Simulation summary

CsCl-type AuLu by DFT-PBEsol -> incompressibility 107 GPa
BaZn in Pm$\bar{3}$m, no. 221 by DFT-PBEsol -> incompressibility 25 GPa
BaNi2Al9 in P6/mmm by DFT (r2SCAN) -> incompressibility 86 GPa
C$_{2}$Hf$_{2}$NZr in P$\bar{3}$m1, no. 164 by DFT-PBEsol -> incompressibility 253 GPa
wakefieldite (yttrium orthovanadate) by DFT-PBEsol -> incompressibility 138 GPa; vs experiment: bulk modulus = 138 GPa
CLiLu in P4/nmm, no. 129 by DFT (r2SCAN) -> incompressibility 93 GPa
Ni$_{3}$Sn$_{2}$Te$_{2}$ in R$\bar{3}$m, no. 166 by DFT-PBEsol -> incompressibility 80 GPa
Cd$_{3}$Se$_{4}$Zn in Cm, no. 8 by DFT-PBEsol -> incompressibility 54 GPa
B$_{2}$CsO$_{6}$Ta in R$\bar{3}$m, no. 166 by DFT (r2SCAN) -> incompressibility 65 GPa
zircon lutetium orthovanadate by PET-OMAD-S (machine-learned potential) -> incompressibility 111 GPa; vs experiment: bulk modulus = 147 GPa (powder, high-pressure X-ray diffraction in methanol-ethanol)
ClLiO$_{3}$S in P1, no. 1 by DFT (r2SCAN) -> incompressibility 5 GPa
hcp rhenium, ISPIN = 1 by DFT (r2SCAN) -> incompressibility 388 GPa; vs experiment: Re (hcp, P63/mmc): bulk modulus = 372 GPa